Computed values

half-Heusler NiMgSb | PET-OMAD-S (machine-learned potential) | lowest optical phonon frequency at Γ (imaginary shown as negative): 181.6 cm^-1 | mean coefficient of linear thermal expansion at T = 300 K: 13.76 ×10⁻⁶ K⁻¹ | Gruneisen gamma at 300 K: 1.705 | isobaric heat capacity at 300 K: 71.37 J/(mol K) | third-law entropy at 298.15 K: 94.41 J/(mol K)
NiAs-type PtBi [P63/mmc] | DFT (PBEsol) | lowest optical phonon frequency at Γ (imaginary shown as negative): 69.92 cm^-1 | mean coefficient of linear thermal expansion at T = 300 K: 10.46 ×10⁻⁶ K⁻¹ | linear thermal expansion coefficient perpendicular to the c axis at 300 K: 12.65 ×10⁻⁶ K⁻¹ | linear thermal expansivity along c at 300 K: 6.072 ×10⁻⁶ K⁻¹ | Gruneisen gamma at 300 K: 2.099 | isobaric heat capacity at 300 K: 50.66 J/(mol K)
BeTa₂ [I4/mcm, tetragonal] | PET-OMAD-S (machine-learned potential) | lowest optical phonon frequency at Γ (imaginary shown as negative): 89.18 cm^-1 | mean coefficient of linear thermal expansion at T = 300 K: 7.700 ×10⁻⁶ K⁻¹ | Gruneisen gamma at 300 K: 1.629 | isobaric heat capacity at 300 K: 64.50 J/(mol K) | third-law entropy at 298.15 K: 86.07 J/(mol K)
CaSi2 [I41/amd] | PET-OMAD-S (machine-learned potential) | lowest optical phonon frequency at Γ (imaginary shown as negative): 103.8 cm^-1 | mean coefficient of linear thermal expansion at T = 300 K: 17.69 ×10⁻⁶ K⁻¹ | Gruneisen gamma at 300 K: 1.751 | isobaric heat capacity at 300 K: 68.25 J/(mol K) | third-law entropy at 298.15 K: 80.97 J/(mol K)
hexagonal Na₃Sb [P6₃/mmc, hexagonal] | PET-OMAD-S (machine-learned potential) | lowest optical phonon frequency at Γ (imaginary shown as negative): 45.68 cm^-1 | mean coefficient of linear thermal expansion at T = 300 K: 27.55 ×10⁻⁶ K⁻¹ | linear thermal expansion coefficient perpendicular to the c axis at 300 K: 35.38 ×10⁻⁶ K⁻¹ | linear thermal expansivity along c at 300 K: 11.88 ×10⁻⁶ K⁻¹ | Gruneisen gamma at 300 K: 1.160 | isobaric heat capacity at 300 K: 99.48 J/(mol K)
ScAu2Al [Fm-3m] | PET-OMAD-S (machine-learned potential) | lowest optical phonon frequency at Γ (imaginary shown as negative): 67.62 cm^-1 | mean coefficient of linear thermal expansion at T = 300 K: 17.21 ×10⁻⁶ K⁻¹ | Gruneisen gamma at 300 K: 2.659 | isobaric heat capacity at 300 K: 99.16 J/(mol K) | third-law entropy at 298.15 K: 174.44 J/(mol K)
2H-GaAgO₂ | DFT (PBEsol) | lowest optical phonon frequency at Γ (imaginary shown as negative): 39.62 cm^-1 | mean coefficient of linear thermal expansion at T = 300 K: 8.076 ×10⁻⁶ K⁻¹ | linear thermal expansion coefficient perpendicular to the c axis at 300 K: 10.24 ×10⁻⁶ K⁻¹ | linear thermal expansivity along c at 300 K: 3.747 ×10⁻⁶ K⁻¹ | Gruneisen gamma at 300 K: 1.318 | isobaric heat capacity at 300 K: 80.64 J/(mol K)
In₂S₃ [Cc, monoclinic] | PET-OMAD-S (machine-learned potential) | lowest optical phonon frequency at Γ (imaginary shown as negative): 47.12 cm^-1 | mean coefficient of linear thermal expansion at T = 300 K: 8.354 ×10⁻⁶ K⁻¹ | Gruneisen gamma at 300 K: 0.334 | isobaric heat capacity at 300 K: 114.95 J/(mol K) | third-law entropy at 298.15 K: 168.10 J/(mol K); vs experiment: In2S3 (I41/amd): heat capacity 118 J/(mol K) (298.15 K); In2S3 (SOL-A): standard entropy 39.1 cal/(mol K) (298 K); In2S3 (tetragonal beta, ordered-vacancy defect spinel, I41/amd): linear thermal expansion coefficient 11.7 10⁻⁶/K (in the basal plane, 309 to 704 K, temperature-dependent synchrotron powder XRD)
AlCu₂Ti [Fm-3m, cubic], at 8 GPa | DFT (PBEsol) | lowest optical phonon frequency at Γ (imaginary shown as negative): 161.3 cm^-1 | mean coefficient of linear thermal expansion at T = 300 K: 9.014 ×10⁻⁶ K⁻¹ | Gruneisen gamma at 300 K: 1.636 | isobaric heat capacity at 300 K: 92.72 J/(mol K) | third-law entropy at 298.15 K: 113.76 J/(mol K)
anatase TiO₂, at 7.5 GPa | PET-OMAD-S (machine-learned potential) | lowest optical phonon frequency at Γ (imaginary shown as negative): 145.3 cm^-1 | mean coefficient of linear thermal expansion at T = 300 K: 4.347 ×10⁻⁶ K⁻¹ | Gruneisen gamma at 300 K: 0.828 | isobaric heat capacity at 300 K: 55.02 J/(mol K) | third-law entropy at 298.15 K: 50.58 J/(mol K); vs experiment: TiO2 (anatase, I41/amd) at ambient pressure: linear thermal expansion coefficient 10.2 10⁻⁶/K (polycrystal), heat capacity 55.3 J/(mol K) (298.15 K), standard entropy 49.92 J/(mol K) (298 K); TiO2 (rutile, P42/mnm) at ambient pressure: Grüneisen parameter 1.3 (298 K)
O3-NaScO2 [R-3m] | PET-OMAD-S (machine-learned potential) | lowest optical phonon frequency at Γ (imaginary shown as negative): 162.9 cm^-1 | mean coefficient of linear thermal expansion at T = 300 K: 13.85 ×10⁻⁶ K⁻¹ | linear thermal expansion coefficient perpendicular to the c axis at 300 K: 11.58 ×10⁻⁶ K⁻¹ | linear thermal expansivity along c at 300 K: 18.38 ×10⁻⁶ K⁻¹ | Gruneisen gamma at 300 K: 1.449 | isobaric heat capacity at 300 K: 82.36 J/(mol K)
Ge3C [P-4m2] | PET-OMAD-S (machine-learned potential) | lowest optical phonon frequency at Γ (imaginary shown as negative): 118.4 cm^-1 | mean coefficient of linear thermal expansion at T = 300 K: 7.886 ×10⁻⁶ K⁻¹ | Gruneisen gamma at 300 K: 1.183 | isobaric heat capacity at 300 K: 84.16 J/(mol K) | third-law entropy at 298.15 K: 96.68 J/(mol K)
ferroelectric LiNbO3 [R3c] | PET-OMAD-S (machine-learned potential) | lowest optical phonon frequency at Γ (imaginary shown as negative): 155.1 cm^-1 | mean coefficient of linear thermal expansion at T = 300 K: 11.02 ×10⁻⁶ K⁻¹ | Gruneisen gamma at 300 K: 1.208 | isobaric heat capacity at 300 K: 97.05 J/(mol K) | third-law entropy at 298.15 K: 88.85 J/(mol K); vs experiment: linear thermal expansion coefficient 10 10⁻⁶/K (273 to 673 K, mean linear coefficient), heat capacity 22.9 cal/(mol K) (300 K), standard entropy 85.4 J/(mol K) (hexagonal, 298 K)
Al2AsP [R-3m] | DFT (PBEsol) | lowest optical phonon frequency at Γ (imaginary shown as negative): 138.7 cm^-1 | mean coefficient of linear thermal expansion at T = 300 K: 13.68 ×10⁻⁶ K⁻¹ | linear thermal expansion coefficient perpendicular to the c axis at 300 K: 15.59 ×10⁻⁶ K⁻¹ | linear thermal expansivity along c at 300 K: 9.862 ×10⁻⁶ K⁻¹ | Gruneisen gamma at 300 K: 1.782 | isobaric heat capacity at 300 K: 94.92 J/(mol K)
SiGe [R-3m, rhombohedral] | DFT (PBEsol) | lowest optical phonon frequency at Γ (imaginary shown as negative): 83.08 cm^-1 | mean coefficient of linear thermal expansion at T = 300 K: 4.459 ×10⁻⁶ K⁻¹ | linear thermal expansion coefficient perpendicular to the c axis at 300 K: 4.285 ×10⁻⁶ K⁻¹ | linear thermal expansivity along c at 300 K: 4.809 ×10⁻⁶ K⁻¹ | Gruneisen gamma at 300 K: 0.645 | isobaric heat capacity at 300 K: 43.36 J/(mol K)
Zn₂BaSi₂ [I4/mmm, tetragonal] | PET-OMAD-S (machine-learned potential) | lowest optical phonon frequency at Γ (imaginary shown as negative): 73.02 cm^-1 | mean coefficient of linear thermal expansion at T = 300 K: 20.68 ×10⁻⁶ K⁻¹ | Gruneisen gamma at 300 K: 2.094 | isobaric heat capacity at 300 K: 121.40 J/(mol K) | third-law entropy at 298.15 K: 171.55 J/(mol K)
fergusonite LaNbO4 [C2/c] | PET-OMAD-S (machine-learned potential) | lowest optical phonon frequency at Γ (imaginary shown as negative): 82.52 cm^-1 | mean coefficient of linear thermal expansion at T = 300 K: 7.003 ×10⁻⁶ K⁻¹ | Gruneisen gamma at 300 K: 1.021 | isobaric heat capacity at 300 K: 120.90 J/(mol K) | third-law entropy at 298.15 K: 137.58 J/(mol K); vs experiment: linear thermal expansion coefficient 15 10⁻⁶/K (monoclinic fergusonite-type, average below the monoclinic-tetragonal transition)
InScN₂ [R3m, rhombohedral] | PET-OMAD-S (machine-learned potential) | lowest optical phonon frequency at Γ (imaginary shown as negative): 102.9 cm^-1 | mean coefficient of linear thermal expansion at T = 300 K: 3.980 ×10⁻⁶ K⁻¹ | Gruneisen gamma at 300 K: 0.758 | isobaric heat capacity at 300 K: 76.92 J/(mol K) | third-law entropy at 298.15 K: 79.00 J/(mol K)
NiAs-type PtSn [P63/mmc], at 6 GPa | DFT (PBEsol) | lowest optical phonon frequency at Γ (imaginary shown as negative): 86.43 cm^-1 | mean coefficient of linear thermal expansion at T = 300 K: 7.274 ×10⁻⁶ K⁻¹ | linear thermal expansion coefficient perpendicular to the c axis at 300 K: 7.695 ×10⁻⁶ K⁻¹ | linear thermal expansivity along c at 300 K: 6.431 ×10⁻⁶ K⁻¹ | Gruneisen gamma at 300 K: 1.846 | isobaric heat capacity at 300 K: 49.22 J/(mol K); vs experiment: PtSn (P63/mmc) at ambient pressure: heat capacity 50.2 J/(mol K) (298.15 K)
AlB2-type YB2 [P6/mmm] | DFT (PBEsol) | lowest optical phonon frequency at Γ (imaginary shown as negative): 356.5 cm^-1 | mean coefficient of linear thermal expansion at T = 300 K: 5.913 ×10⁻⁶ K⁻¹ | linear thermal expansion coefficient perpendicular to the c axis at 300 K: 5.209 ×10⁻⁶ K⁻¹ | linear thermal expansivity along c at 300 K: 7.320 ×10⁻⁶ K⁻¹ | Gruneisen gamma at 300 K: 1.204 | isobaric heat capacity at 300 K: 54.78 J/(mol K); vs experiment: linear thermal expansion coefficient 8.5 10⁻⁶/K (along c, 300 to 900 K), linear thermal expansion coefficient 9.4 10⁻⁶/K (in the basal plane, 300 to 900 K), linear thermal expansion coefficient 8.5 10⁻⁶/K (AlB2 type, along c, 293 to 873 K)
WPt2 [Immm] | DFT (PBEsol) | lowest optical phonon frequency at Γ (imaginary shown as negative): 111.7 cm^-1 | mean coefficient of linear thermal expansion at T = 300 K: 6.741 ×10⁻⁶ K⁻¹ | Gruneisen gamma at 300 K: 2.439 | isobaric heat capacity at 300 K: 74.22 J/(mol K) | third-law entropy at 298.15 K: 110.70 J/(mol K)
Al₂InP₂Sb [I-4m2, tetragonal] | DFT (PBEsol) | lowest optical phonon frequency at Γ (imaginary shown as negative): 66.26 cm^-1 | mean coefficient of linear thermal expansion at T = 300 K: 3.828 ×10⁻⁶ K⁻¹ | Gruneisen gamma at 300 K: 0.520 | isobaric heat capacity at 300 K: 133.02 J/(mol K) | third-law entropy at 298.15 K: 174.42 J/(mol K)
delafossite CuGaO2 [R-3m] | PET-OMAD-S (machine-learned potential) | lowest optical phonon frequency at Γ (imaginary shown as negative): 121.2 cm^-1 | mean coefficient of linear thermal expansion at T = 300 K: 7.290 ×10⁻⁶ K⁻¹ | linear thermal expansion coefficient perpendicular to the c axis at 300 K: 10.87 ×10⁻⁶ K⁻¹ | linear thermal expansivity along c at 300 K: 0.127 ×10⁻⁶ K⁻¹ | Gruneisen gamma at 300 K: 1.131 | isobaric heat capacity at 300 K: 78.56 J/(mol K)
wurtzite ZnS, at 10 GPa | DFT (PBEsol) | lowest optical phonon frequency at Γ (imaginary shown as negative): 55.11 cm^-1 | mean coefficient of linear thermal expansion at T = 300 K: 1.680 ×10⁻⁶ K⁻¹ | linear thermal expansion coefficient perpendicular to the c axis at 300 K: 2.021 ×10⁻⁶ K⁻¹ | Gruneisen gamma at 300 K: 0.291 | isobaric heat capacity at 300 K: 43.60 J/(mol K) | third-law entropy at 298.15 K: 56.42 J/(mol K); vs experiment: ZnS (cubic, F-43m) at ambient pressure: standard entropy 57.7 J/(mol K) (298 K); ZnS (phase not stated) at ambient pressure: Grüneisen parameter 0.76 (298 K), heat capacity 45.8 J/(mol K) (CVD material); ZnS (wurtzite 2H, P63mc) at ambient pressure: linear thermal expansion coefficient 6.2 10⁻⁶/K (298 K, average coefficient)
antiperovskite InTi₃N | PET-OMAD-S (machine-learned potential) | lowest optical phonon frequency at Γ (imaginary shown as negative): 172.4 cm^-1 | mean coefficient of linear thermal expansion at T = 300 K: 9.100 ×10⁻⁶ K⁻¹ | Gruneisen gamma at 300 K: 1.605 | isobaric heat capacity at 300 K: 108.95 J/(mol K) | third-law entropy at 298.15 K: 131.20 J/(mol K)
B20 AlPt, at 2.5 GPa | DFT (PBEsol) | lowest optical phonon frequency at Γ (imaginary shown as negative): 102.5 cm^-1 | mean coefficient of linear thermal expansion at T = 300 K: 8.631 ×10⁻⁶ K⁻¹ | Gruneisen gamma at 300 K: 2.109 | isobaric heat capacity at 300 K: 46.14 J/(mol K) | third-law entropy at 298.15 K: 60.76 J/(mol K)
GaBaGeH [P3m1, trigonal] | PET-OMAD-S (machine-learned potential) | lowest optical phonon frequency at Γ (imaginary shown as negative): 97.23 cm^-1 | mean coefficient of linear thermal expansion at T = 300 K: 19.82 ×10⁻⁶ K⁻¹ | linear thermal expansion coefficient perpendicular to the c axis at 300 K: 8.120 ×10⁻⁶ K⁻¹ | linear thermal expansivity along c at 300 K: 43.21 ×10⁻⁶ K⁻¹ | Gruneisen gamma at 300 K: 1.647 | isobaric heat capacity at 300 K: 80.52 J/(mol K)
MgCd2Te3 [I-4m2] | PET-OMAD-S (machine-learned potential) | lowest optical phonon frequency at Γ (imaginary shown as negative): 33.61 cm^-1 | mean coefficient of linear thermal expansion at T = 300 K: 6.442 ×10⁻⁶ K⁻¹ | Gruneisen gamma at 300 K: 0.628 | isobaric heat capacity at 300 K: 144.96 J/(mol K) | third-law entropy at 298.15 K: 269.82 J/(mol K)
Ga₄As₃Sb [I-42m, tetragonal] | DFT (PBEsol) | lowest optical phonon frequency at Γ (imaginary shown as negative): 65.91 cm^-1 | mean coefficient of linear thermal expansion at T = 300 K: 5.926 ×10⁻⁶ K⁻¹ | Gruneisen gamma at 300 K: 0.705 | isobaric heat capacity at 300 K: 188.00 J/(mol K) | third-law entropy at 298.15 K: 278.16 J/(mol K)
HgMgSe₂ [P3m1, trigonal] | DFT (PBEsol) | lowest optical phonon frequency at Γ (imaginary shown as negative): 31.41 cm^-1 | mean coefficient of linear thermal expansion at T = 300 K: 2.075 ×10⁻⁶ K⁻¹ | linear thermal expansion coefficient perpendicular to the c axis at 300 K: 2.534 ×10⁻⁶ K⁻¹ | linear thermal expansivity along c at 300 K: 1.158 ×10⁻⁶ K⁻¹ | Gruneisen gamma at 300 K: 0.213 | isobaric heat capacity at 300 K: 94.76 J/(mol K)
RuVSi [F-43m, cubic] | DFT (PBEsol) | lowest optical phonon frequency at Γ (imaginary shown as negative): 209.2 cm^-1 | mean coefficient of linear thermal expansion at T = 300 K: 6.467 ×10⁻⁶ K⁻¹ | Gruneisen gamma at 300 K: 1.495 | isobaric heat capacity at 300 K: 71.10 J/(mol K) | third-law entropy at 298.15 K: 84.78 J/(mol K)
hexagonal NiSb | DFT (PBEsol) | lowest optical phonon frequency at Γ (imaginary shown as negative): 133.3 cm^-1 | mean coefficient of linear thermal expansion at T = 300 K: 12.04 ×10⁻⁶ K⁻¹ | linear thermal expansion coefficient perpendicular to the c axis at 300 K: 11.61 ×10⁻⁶ K⁻¹ | linear thermal expansivity along c at 300 K: 12.89 ×10⁻⁶ K⁻¹ | Gruneisen gamma at 300 K: 1.960 | isobaric heat capacity at 300 K: 49.24 J/(mol K); vs experiment: heat capacity 49.7 J/(mol K) (B8, 298 K)